Calculated properties

compound  space group  case  method  remark  result  experiment
rock-salt SnSe  Fm-3m  -  PBEsol  -  mean atomic volume 26.4 Å³ per atom  volume = 27.27 Å³/atom (diffraction)
Zn2SnSe4  I-4, tetragonal  V_Se  r2SCAN+rVV10 with HSE06 band edges  -  E_ZPL (electron capture, initial charge +1) 1.42 eV; lattice reorganization energy λ (e⁻ capture, initial q = +1) 0.55 eV; average vibrational quantum for electron capture by a centre of charge +1 18 meV; Huang–Rhys factor S (lower bound, electron capture, q = +1) 30.3; classical energy barrier to non-radiative electron capture by the defect in charge state +1 0.35 eV; photoluminescence peak energy for radiative recombination of a conduction-band electron with the defect in charge state +1 0.87 eV  -
Mg3AgAu  C2/m, monoclinic  -  r2SCAN  -  width of the hyperbolic frequency range 0.00 eV; mean imaginary part of the interband dielectric function from 800 to 2500 nm 37  -
La5RhSe4  I4/mmm, tetragonal  -  r2SCAN+rVV10  -  C_abs/V of a small sphere in water (400–700 nm) 19 μm²/μm³; C_abs/V of a small sphere in water (700–1350 nm) 16 μm²/μm³  -
ordered BaI1.5Br0.5  C2/m, monoclinic  -  r2SCAN+rVV10  -  phonon cut-off frequency ν_max 138 cm^-1; maximum ωLO(Γ) 138 cm^-1; ⟨ωph⟩ 74 cm^-1; ΘD from the first moment of the phonon DOS 142 K; largest gap in the phonon spectrum 0 cm^-1; phonon zero-point energy EZP 13.8 meV/atom  -
TbCl2F  C2/c  -  r2SCAN  -  highest LO frequency of the IR-active modes 524 cm^-1  -
Ta4MoC4  I4/m  -  LDA  doubtful: it includes the strain energy of another functional's geometry  E_form -0.66 eV/atom  -
C8H8Cl2O4S  P-1, triclinic  -  r2SCAN+rVV10  -  bulk modulus 13 GPa  -
ordered Mg0.25Cd0.75O  Cmmm, orthorhombic  free carriers (electrons)  r2SCAN + SOC  The undoped crystal's own electrons and holes change the coefficient by 10 μV/K or more up to 10¹⁸ per cm³ at 600 K and up to 10¹⁹ at 900 K, and the second set's often at heavier doping and lower temperature too. Those values hang on the gap, and on giving electrons and holes the same relaxation time. r2SCAN usually makes a gap too narrow. HSE06 gives these bands a gap of 1.33 eV  Seebeck coefficient at 900 K and a carrier concentration of 1e+18 cm⁻³ -146 uV/K; Seebeck coefficient at 900 K and a carrier concentration of 1e+19 cm⁻³ -205 uV/K; Seebeck coefficient at 900 K and a carrier concentration of 1e+20 cm⁻³ -87 uV/K  -
GaTaO4  Pnc2, orthorhombic  -  r2SCAN  -  elastic stiffness constant C11 362 GPa; elastic stiffness constant C12 169 GPa; elastic stiffness constant C13 119 GPa; elastic stiffness constant C22 356 GPa; elastic stiffness constant C23 178 GPa; elastic stiffness constant C33 309 GPa  -
HfNi3Ga2  P63/mmc, hexagonal  -  r2SCAN  -  plasma frequency 4.06 eV; rms electron group velocity at EF 3.66 ×10⁵ m/s; ρ0λ product 11.9 ×10⁻¹⁶ Ω m²; ωp,min 3.11 eV; max. plasma freq. 4.46 eV; ρ0λ along the best axis 10.6 ×10⁻¹⁶ Ω m²  -
CaGeO3 perovskite  Pnma, orthorhombic  -  PBE+D3  -  unit-cell edge length a 5.332 Å; cell length b 7.493 Å; lattice parameter c 5.286 Å  a = 5.269, b = 7.445, c = 5.261 Å (diffraction, on the paper's own axes)
HfPdPt  P-3m1, trigonal  -  r2SCAN  -  DOS(EF) (with SOC) 0.50 per eV per atom  -
RaSe2  C2/c  -  r2SCAN+rVV10  -  computed lowest direct bandgap 1.17 eV; computed SOC-corrected band gap 1.08 eV  -
ordered ScGa2.5Al0.5  Pbam, orthorhombic  neutral Al_i, 32-atom host supercell  r2SCAN+SOC  -  density of states within about 0.4 eV of the Fermi energy 0.380 states/eV per atom  -
2H-MoS2  -  temperature: 300  HSE06+D3  -  HSE06 lattice thermal conductivity κ_lat in the c direction at 300 K from the phonon Boltzmann equation 7.85 W/mK  thermal conductivity = 4.75 W/(m K) (along c, 295 K, time-domain thermoreflectance)
Imma BaAg2(011) on C2/m NiPS3(001)  -  -  r2SCAN+rVV10 with HSE06 band edges  this method failed a lab check: a barrier's change between two metals on one substrate  n-type Schottky barrier height 0.975 eV; p-type Schottky barrier height 2.02 eV  -
Cd2OSe  I-42d, tetragonal  Co_Cd  r2SCAN with HSE06 band edges  -  donor level (1+/0) above Ev 0.63 eV; donor ionization energy (1+/0) 0.21 eV  -
SrHfTeO6  P-31c, trigonal  600 K  r2SCAN  -  median mean free path of heat carriers 15 nm; median vg of heat-carrying phonons 2.4 km/s; median τ of heat-carrying phonons 5.6 ps  -
MnVF5(001) surface  C2/c, monoclinic  top layer half a layer of MnF, then F  r2SCAN+U  -  local moment on the manganese atoms nearest the surface 4.11 Bohr magnetons; local moment on the vanadium atoms nearest the surface 1.48 Bohr magnetons  -
PtZnPb2O6  R3, rhombohedral  R3-type order, 74% pairs of dissimilar atoms  MACE-MPA-0 (machine-learned potential)  -  mean atomic volume 15.7 Å³ per atom  -
Ba2RhCu  P63/mmc, hexagonal  -  r2SCAN+rVV10  -  electronic DOS at the Fermi energy 0.31 per eV per atom  -
Ca6HfS8  Fm-3m, cubic  -  r2SCAN  without LO-TO splitting  top zone-centre optical mode 309 cm^-1  -
IrO2(101) [P42/mnm] on a SrAgP(10-12) [P63/mmc] substrate  -  -  r2SCAN+rVV10 with HSE06 band edges  this method failed a lab check: a barrier's change between two metals on one substrate  n-type Schottky barrier height 1.19 eV; p-type Schottky barrier height -0.24 eV  -